{"formula": "Ru3AlGe2", "sg": "P4/mmm", "xc": "r2SCAN", "first-neighbor distance r(Ru–Ge) [Å]": 2.55, "first-neighbor distance r(Ru–Al) [Å]": 2.61}
{"formula": "NaTiSe2", "sg": "R-3m", "xc": "HSE06", "theoretical band-gap energy [eV]": 1.9}
{"formula": "ZrRuRhZn", "sg": "Pmmm", "xc": "r2SCAN", "ε_2^inter(3 eV)": 22, "ε_2^inter(5 eV)": 13}
{"formula": "Lu5Pb3", "sg": "P63/mcm", "xc": "r2SCAN", "intraband plasma frequency [eV]": 1.75, "root-mean-square Fermi velocity [×10⁵ m/s]": 2.50, "resistivity–mean free path product (ρλ) [×10⁻¹⁶ Ω m²]": 45.1, "lowest plasma frequency ω_p [eV]": 1.54, "largest principal value of ω_p [eV]": 2.10, "resistivity–mean free path product along the best axis [×10⁻¹⁶ Ω m²]": 31.1}
{"formula": "La3YAg4", "sg": "P4/mmm", "xc": "r2SCAN", "reflectance at 450 nm [%]": 46, "reflectance at 550 nm [%]": 45, "reflectance at 633 nm [%]": 52, "reflectance at 650 nm [%]": 54}
{"formula": "C6H8Cl2N2Pd", "sg": "P2/c", "xc": "r2SCAN+rVV10", "D_calc [g/cm^3]": 2.24}
{"formula": "SnGeS3", "sg": "P2_1/c", "case": "on the r2SCAN+rVV10 structure", "xc": "r2SCAN0", "theoretical band-gap energy [eV]": 3.0, "experiment": "band gap 2.23 eV"}
{"formula": "GaAs", "case": "Cl migration by the interstitial mechanism, zinc-blende, charge -1", "xc": "RPA+ on HSE06's orbitals", "remark": "not checked against measurements", "migration energy for three-dimensional diffusion [eV]": 0.84}
{"formula": "SeBr3Cl", "sg": "Pmn2_1", "xc": "r2SCAN+rVV10", "electron effective mass m* [m₀]": 1.50}
{"formula": "Fr2Ag2ZrSe4", "sg": "C222", "xc": "r2SCAN+rVV10", "phonon contribution to the Helmholtz free energy (T = 50 K) [meV per atom]": 18, "phonon contribution to the Helmholtz free energy (T = 100 K) [meV per atom]": 9, "phonon contribution to the Helmholtz free energy (T = 200 K) [meV per atom]": -23, "phonon contribution to the Helmholtz free energy (T = 298 K) [meV per atom]": -67, "phonon contribution to the Helmholtz free energy (T = 600 K) [meV per atom]": -245, "phonon contribution to the Helmholtz free energy (T = 1000 K) [meV per atom]": -540}
{"formula": "RaCoTeO6", "sg": "C2", "xc": "HSE06", "theoretical band-gap energy [eV]": 3.1}
{"formula": "V3CoN", "sg": "Cmcm", "xc": "r2SCAN", "Co-site V_zz [×10²¹ V/m²]": -5.13, "Co quadrupolar asymmetry parameter η_Q": 0.35, "magnitude of the Co quadrupole coupling constant [MHz]": 52.1, "max. NQR freq. (Co) [MHz]": 11.0, "N-site V_zz [×10²¹ V/m²]": -0.71, "N quadrupolar asymmetry parameter η_Q": 0.02}
{"formula": "Cu6AlGe", "sg": "Pmm2", "xc": "r2SCAN", "real part of the relative permittivity at 633 nm": -7.1, "optical dielectric constant (imaginary part, 633 nm)": 6.7}
{"formula": "SrGaF5", "sg": "C2/c", "case": "conduction electrons", "xc": "HSE06 + SOC", "thermoelectric power at 900 K and a carrier density of 1e+18 cm⁻³ [μV K⁻¹]": -562, "thermoelectric power at 900 K and a carrier density of 1e+19 cm⁻³ [μV K⁻¹]": -365, "thermoelectric power at 900 K and a carrier density of 1e+20 cm⁻³ [μV K⁻¹]": -179}
{"formula": "La2MnNi3P4", "sg": "P-4m2", "xc": "r2SCAN", "La-site V_zz [×10²¹ V/m²]": -0.52, "La quadrupolar asymmetry parameter η_Q": 0.98, "magnitude of the La quadrupole coupling constant [MHz]": 2.61, "max. NQR freq. (La) [MHz]": 0.501, "Mn-site V_zz [×10²¹ V/m²]": 0.73, "Mn quadrupolar asymmetry parameter η_Q": 0.00}
{"formula": "Zn3Al2S5Se", "sg": "R3", "case": "neutral Al-on-Zn antisite, 33-atom cell, from the pure elements", "xc": "PBEsol", "formation energy [eV]": 1.2}